[r2SCAN] Ba4YNb3O12 in Im-3m, No. 229: electron occupation of the 5p subshell per barium atom = 5.9, mean energy of the filled barium 5p states measured from the Fermi level = -13.99 eV, electron occupation of the 4d subshell per yttrium atom = 1.3, mean energy of the filled yttrium 4d states measured from the Fermi level = -5.64 eV, electron occupation of the 4d subshell per niobium atom = 2.8, mean energy of the filled niobium 4d states measured from the Fermi level = -5.67 eV
[r2SCAN] YZr2Cu in Immm, No. 71: volume-specific absorption cross-section σ_abs/V of a small sphere in H₂O (400–700 nm) = 17 μm²/μm³, volume-specific absorption cross-section σ_abs/V of a small sphere in H₂O (700–1350 nm) = 4.9 μm²/μm³
[r2SCAN+rVV10] Ba2USe2S2 in I4/mmm, No. 139: mean atomic volume = 31.9 Å³/atom
[HSE06] Cu2HfTeSe2 in C2/m, No. 12: theoretical E_g^dir = 0.87 eV, theoretical electronic band gap E_g with SOC included = 0.74 eV, theoretical min. direct gap (incl. SOC) = 0.86 eV
[HSE06+SOC] CuGa(SO4)2 in C2/m, No. 12, CB electrons: Seebeck coefficient α for a doping density of 1e+18/cm³ at 300 K = -417 uV/K, Seebeck coefficient α for a doping density of 1e+19/cm³ at 300 K = -225 uV/K, Seebeck coefficient α for a doping density of 1e+20/cm³ at 300 K = -75 uV/K
[MVS] Al3N2Sb in Immm, No. 71: D(E) averaged from about 0.2 eV below to about 0.2 eV above E_F = 0.187 states/eV per atom
[rVV10] TaNb2S6H3 in Cm, No. 8: ΔE_f = -0.94 eV atom⁻¹
[r2SCAN+U] Mg5CoO6 in C2/m, No. 12: K/G = 1.38, longitudinal speed of sound = 9.07 km s⁻¹, transverse sound velocity = 5.50 km s⁻¹, v_m = 6.08 km s⁻¹, Debye temperature = 859 K, κ_L,min = 2.5 W/mK
[r2SCAN+U] Sr3NiPtO6 in R-3c: B_0 = 121 GPa
[r2SCAN] Sr3LuRhO6 in R-3c: V_zz(Sr) = 4.22 ×10²¹ V/m², η_Q(Sr) = 0.11, unsigned quadrupole coupling constant (QCC) of Sr = 31.1 MHz, highest ν_NQR(Sr) = 5.18 MHz, V_zz(Lu) = -33.1 ×10²¹ V/m², η_Q(Lu) = 0.00
[B3LYP] In2Al2GaP4As in Imm2: theoretical band gap E_g = 2.43 eV
[BEEF-vdW] Zn2MoO4(SeO3) in P2_1, No. 4: theoretical band gap E_g = 3.85 eV
[r2SCAN+rVV10] V(110) on Y2SiO5(001) (X2 oxyorthosilicate structure) (remark: this method failed a lab check: a work of adhesion's change between two substrates): interfacial work of separation = 1.64 J/m^2, work of adhesion (limited to the metal's work of cohesion) = 1.64 J/m^2, wetting angle = 116 °
[WC] Ca4Mg2Sb3As in Cm: ΔE_f = -0.99 eV atom⁻¹
[r2SCAN] 2H-CuAlO2 in P63/mmc: α_V/3 at 300 K (r2SCAN, full QHA) = 6.6 10⁻⁶/K, fraction of the positive contribution to thermal expansion canceled by modes with negative Grüneisen parameters at 300 K (r2SCAN) = 0.00 %, ratio of lattice thermal conductivity to coefficient of linear thermal expansion at 300 K (r2SCAN) = 9.74 MW/m; vs experiment: CuAlO2 (delafossite, R-3m): linear thermal expansion coefficient 11 10⁻⁶/K (along a)
[r2SCAN+rVV10] SrCa2Te3 in Immm: isochoric specific heat capacity (298 K) = 0.264 J g⁻¹ K⁻¹
[r2SCAN+SOC] CsRb2PdF5 in P4/mbm, holes (remark: The holes are so heavy that they may hop rather than move in bands, which the calculation assumes): Seebeck coefficient α for a doping density of 1e+18/cm³ at 900 K = 895 uV/K, Seebeck coefficient α for a doping density of 1e+19/cm³ at 900 K = 700 uV/K, Seebeck coefficient α for a doping density of 1e+20/cm³ at 900 K = 502 uV/K, Seebeck coefficient α for a doping density of 1e+21/cm³ at 900 K = 303 uV/K
[PBEsol] ordered Cs0.5Na0.5IO3 in Pm, No. 6: ΔE_f = -1.04 eV atom⁻¹
[r2SCAN] CaLaPd5Sb2 in P4/mmm, No. 123: mass density = 8.51 g/cm³
[LDA (VWN)] Co2NbSi2 in I4/mmm, No. 139: D(E) averaged from about 0.2 eV below to about 0.2 eV above E_F = 0.510 states/eV per atom
[r2SCAN] silver hexafluorotantalate in C2/m, No. 12: electron occupation of the 4d subshell per silver atom = 10, DOS-weighted average of E − E_VBM over occupied Ag 4d states = -0.59 eV, electron occupation of the 5d subshell per tantalum atom = 2.0, DOS-weighted average of E − E_VBM over occupied Ta 5d states = -5.77 eV, electron occupation of the 2p subshell per fluorine atom = 5.5, DOS-weighted average of E − E_VBM over occupied F 2p states = -4.35 eV
[r2SCAN+rVV10] CsSrPSe4 in P2_1/m, No. 11: E(VB) − E(VB−1) = 0.12 eV
[r2SCAN+U] FeTiSbO6 in P4_2nm, No. 102, 300 K: 3rd-order/2nd-order force ratio in percent for thermal displacements with classical statistics = 14, percentage contribution of four-phonon processes to the scattering of heat-carrying phonons = 4, percentage contribution of tunneling to thermal conductivity = 4
[PBE] CsNbB2O6 in Pmn2_1, No. 31: a = 7.626 angstrom, unit cell dimension b = 4.083 angstrom, lattice constant c = 9.866 angstrom; vs experiment: a = 7.527, b = 3.988, c = 9.717 Å (diffraction, on the paper's own axes)
[r2SCAN] Sc2Mn2C3 in C2/m: Sc 3d PDOS at E_F (states/eV/Sc atom) = 0.35, Mn 3d PDOS at E_F (states/eV/Mn atom) = 0.55, C 2p PDOS at E_F (states/eV/C atom) = 0.14
[r2SCAN+SOC] BaGa4O7 in C2/c, No. 15, p-type transport: Seebeck coefficient α for a doping density of 1e+18/cm³ at 600 K = 717 uV/K, Seebeck coefficient α for a doping density of 1e+19/cm³ at 600 K = 518 uV/K, Seebeck coefficient α for a doping density of 1e+20/cm³ at 600 K = 318 uV/K, Seebeck coefficient α for a doping density of 1e+21/cm³ at 600 K = 106 uV/K
[r2SCAN+SOC] beta-sodium vanadium trioxide in Pnma, No. 62, p-type transport (remark: The holes are so heavy that they may hop rather than move in bands, which the calculation assumes): Seebeck coefficient α for a doping density of 1e+18/cm³ at 900 K = 929 uV/K, Seebeck coefficient α for a doping density of 1e+19/cm³ at 900 K = 731 uV/K, Seebeck coefficient α for a doping density of 1e+20/cm³ at 900 K = 532 uV/K, Seebeck coefficient α for a doping density of 1e+21/cm³ at 900 K = 334 uV/K
[r2SCAN] orthorhombic Eu2TiO5, 300 K: intragrain lattice thermal conductivity along a for a grain size of 100 nm = 2.7 W/mK, lattice thermal conductivity κ_L of an individual 100 nm crystallite along the b axis = 5.8 W/mK, intragranular κ_lat along the c axis (grain size 100 nm) = 2.2 W/mK
[r2SCAN+rVV10] Cs3GdP2S8 in P21: magnetization = 0.21 T
[r2SCAN] Ti4Sb2P in Pbam, 121Sb Mössbauer spectrum: Sb isomer shift relative to InSb = 1.47 mm/s, quadrupole coupling eQV_zz at the Sb site = -3.79 mm/s, V_zz(Sb) = 8.64 ×10²¹ V/m², η_Q(Sb) = 0.91
[r2SCAN] Co6Ni3Ir in P21/m: mean atomic volume = 11.1 Å³/atom
[r2SCAN+rVV10] a-Si0.5K0.3P0.15Na0.05O1.55 (remark: a learned potential made the glass): Born effective charge averaged over K atoms = 1.17 e, Born effective charge averaged over Na atoms = 1.06 e, Born effective charge averaged over O atoms = -1.55 e, Born effective charge averaged over P atoms = 3.16 e, Born effective charge averaged over Si atoms = 3.03 e